DFT results

AlTiV2 (space group #123) by r2SCAN (remark: The state that began with all its spins parallel has moments of quite other sizes, and lies 62 meV per spin above this order in r2SCAN, which is far less than in the model. So its spins don't follow the model, and none of these values can be relied on) -> Neel temperature 585 K, mean field temperature 839 K, Curie Weiss temperature -926 K, magnon bandwidth 405 meV, fastest magnon speed 110 km/s
Na2O7W2 (space group #2) by r2SCAN+rVV10 -> volume 13 Å³/atom [measured: Na2O7W2 (Cmce): volume = 14.36 Å³/atom (diffraction)]
AsNbO4 (space group #2) by r2SCAN -> elastic constant (C45) -1.1 GPa, elastic constant (C46) 2.1 GPa, elastic constant (C56) 1.6 GPa
Zn2Ge2As3P (space group C2), Ce on Zn's site, in the growth that favours it most by r2SCAN with HSE06 band edges -> formation energy with Fermi level in mid gap 2.97 eV
CdSe4Zn3 (space group #38) by r2SCAN and r2SCAN+rVV10 (remark: signs depend on the cell's orientation) -> Pockels coefficient (r42) -2.73 pm/V, Pockels coefficient (r23) -2.72 pm/V, Pockels coefficient (r51) 2.63 pm/V, Pockels coefficient (r13) 2.44 pm/V, Pockels coefficient (r33) -0.20 pm/V
Br2Cl4K2Th (space group #139) by r2SCAN+rVV10 -> formation energy -2.3 eV/atom
AlH6K2Li (space group #166), Dy substituting for Li by HSE06 (remark: 4f levels left out) -> transition level above valence band (+2/+1) 2.11 eV, transition level below conduction band (+2/+1) 1.58 eV, transition level above valence band (+1/0) 2.85 eV, transition level below conduction band (+1/0) 0.83 eV
GaInO4Zn (space group #10), Mg-vacancy pair (Mg_Zn–V_O), an ordered alloy by PBE0 -> binding energy (positive if they attract) (Mg_Zn(0) + v_O(+2) → Mg_Zn–v_O(+2)) -0.38 eV, binding energy (positive if they attract) (Mg_Zn(0) + v_O(0) → Mg_Zn–v_O(0)) -0.41 eV
AgLa2 (space group #139) by r2SCAN -> elastic constant (C11) 61.0 GPa, elastic constant (C12) 23.8 GPa, elastic constant (C13) 27.4 GPa, elastic constant (C33) 52.4 GPa, elastic constant (C44) 25.2 GPa, elastic constant (C66) 18.4 GPa
Ho5Ir2 (space group #15) by r2SCAN -> bulk modulus 76 GPa
Mg6O7Zn (space group #139), +0.8% biaxial strain in the (110) plane by PBEsol -> lowest optical phonon at the zone centre (negative if imaginary) 107.3 cm⁻¹, mean lattice thermal conductivity at 300 K 18.80 W/(m K), lattice thermal conductivity across the c axis at 300 K 22.19 W/(m K), mean lattice thermal conductivity at 300 K with a single isotope of each element 19.70 W/(m K)
hexagonal ZnO(10-10)/monoclinic LiTa3O8(010) by r2SCAN+rVV10 with HSE06 band edges -> valence offset (film less substrate) 1.27 eV, conduction offset (film less substrate) -1.12 eV
As2AuCs4Cu (space group #12), at 2 GPa by PBEsol (remark: doubtful) -> mean electronic relative permittivity 8.341, long-wavelength refractive index (mean over directions) 2.888
AlAsSb (Sb fraction 0.6875)/GaAsSb (Sb fraction 0.875), strained to GaSb (001) by HSE06 + SOC -> electron barrier from the first layer into the second -0.423 eV, hole barrier from the first layer into the second -0.507 eV, calculated first layer's gap 1.368 eV, calculated second layer's gap 0.438 eV
MgNb2O4 (space group #194) by G0W0 with spin-orbit coupling -> calculated band gap 2.1 eV
Cu2C3N3H3I2 (space group #36) by r2SCAN -> calculated band gap 1.1 eV